Calculated properties

crystal, symmetry, system, experimental value, theory, volume [A^3/atom]
ordered CdSe0.5S0.5, Pmc21, -, -, SevenNet-l3i5+D3(BJ) (machine-learned potential), 27.0
AlIn2P3, C2/m, (001) in-plane biaxial strain of +2.25%, -, GGA-PBEsol, 19.4
w-boron nitride, P63mc, (11-20) in-plane biaxial strain of +1%, unstrained BN (F-43m): volume = 5.91 Å³/atom (diffraction), r²SCAN+D3(BJ), 6.0
Sb2Se2Te, R-3m, uniaxial strain ε = -1% along [11-20], unstrained Sb2Se2Te (R3m): volume = 28.79 Å³/atom (diffraction), r²SCAN+D3(BJ), 28.7
As2Be4NaP, C2/m, -, -, HSE, 15.3
CrPb2Se6Tl3, C2/m, -, -, r²SCAN+rVV10, 26.6
ordered Pb2SnS1.5Se1.5, C2/m, -, -, HSE, 27.3
In2MoNi9, P4/mmm, -, -, r²SCAN, 12.2
ordered NiI0.5Br1.5, P-3m1, -, -, r²SCAN+U+rVV10, 25.4
LiSrCuF6, P312, +2.25% uniaxial strain along [1-100], -, SevenNet-0 (machine-learned potential), 13.8
InB4P5, R3m, -, -, r²SCAN+SOC, 14.3
Ba2Pt8As, Amm2, -, -, r²SCAN, 19.8
lithium hydride, R3m, (0001) in-plane biaxial strain of -4.5%, unstrained LiH (Fm-3m): volume = 8.16 Å³/atom (diffraction), rev-vdW-DF2, 7.5
Rh2ScZr2, Cmcm, -, -, r²SCAN, 18.3
Cl9TeW, P-1, -, -, r²SCAN+U+rVV10, 26.8
ordered Hf0.5Ti3.5Mo3, Pm, -, -, GGA-PBEsol, 15.9